DFT results

Formula	Space group	System	measured	Theory	Remark	Volume [Å³/atom]
BeSiB2O6	Fdd2	-	-	r2SCAN meta-GGA	-	8
ZnGeAs2	P-4m2	-	ZnGeAs2 (I-42d): volume 22.40 Å³/atom (diffraction)	PET-OMat-S (machine-learned potential)	-	24
MnCr	P4/nmm	4/4 SL	-	BEEF-vdW	-	11
YGaH6	R-3m	-	-	HSE06 hybrid DFT	-	9
MnCo4InGa2	Pmmm	-	-	SevenNet-l3i5 (machine-learned potential)	doubtful: it relaxed to a cell whose proportions differ from the given one's by over 8%	13
TiV2	Fd-3m	-	-	HSE06 hybrid DFT	-	15
Na4HgTl3	P-4m2	-	-	r2SCAN meta-GGA	-	25
UAu2Si2	I4/mmm	-	-	DFT (PBEsol)	-	18
YTa3Al8	R3m	-	-	optB88-vdW	-	17
Cd2Be2SSe3	P3m1	-	-	PET-OMAD-S (machine-learned potential)	-	21
ScCr4Al8	I4/mmm	-	-	r2SCAN meta-GGA	-	16
Hf2As	Pnnm	-	-	r2SCAN meta-GGA	-	20
Ti2TaAl3	P-3m1	-	-	r2SCAN meta-GGA	-	16
hexagonal SrNiO3	P63/mmc	-	-	r2SCAN+U+rVV10	-	12
Mg3Cd2	C2/m	-	-	DFT (PBEsol)	doubtful: it relaxed to a cell whose proportions differ from the given one's by over 8%	22
VSe (vanadium monoselenide)	P63/mmc	+1% axial strain in the [0001] direction	unstrained VSe (P63/mmc): volume 16.59 Å³/atom (diffraction)	MACE-MPA-0 (machine-learned potential)	not the ground state	18
BaIBr	Pnma	-	-	HSE06 hybrid DFT	-	38
Li2Mg3Cl8	C2/m	-	-	r2SCAN meta-GGA	-	21
AgMgAsO4	I-4	-	-	r2SCAN meta-GGA	-	15
La6GeP4	Cmcm	-	-	r2SCAN+rVV10	-	29
HfTe2 (hafnium ditelluride)	P63mc	-2% isotropic strain within the (0001) plane	-	r2SCAN+rVV10	-	30
BaNiGe3	Cmcm	-	-	r2SCAN meta-GGA	-	20
Ca2MnBr6	C2/m	-	-	r2SCAN+U+rVV10	-	30
NbV2C2	R-3m	-	-	r2SCAN+SOC	-	11
Mn8Ge	I4/mmm	+0.8% biaxial strain in the (001) plane	-	r2SCAN meta-GGA	-	11
NiRhAl2	P4/mmm	-	-	PET-OMat-S (machine-learned potential)	-	13
Y4RuNi3	I4/mmm	I4/mmm order with 42% unlike pairs	-	r2SCAN+rVV10	-	19
Fe5Pb2Ge	I4/mmm	-	-	SevenNet-0 (machine-learned potential)	-	15
TaPdPt3	C2/c	-	-	r2SCAN meta-GGA	-	15
Ra2AsI	R-3m	-	-	rev-vdW-DF2	-	45
Hf3RuRh4	Pbam	-	-	DFT (PBEsol)	-	16
SrNiZnGe2	I4mm	-	-	DFT (PBEsol)	-	19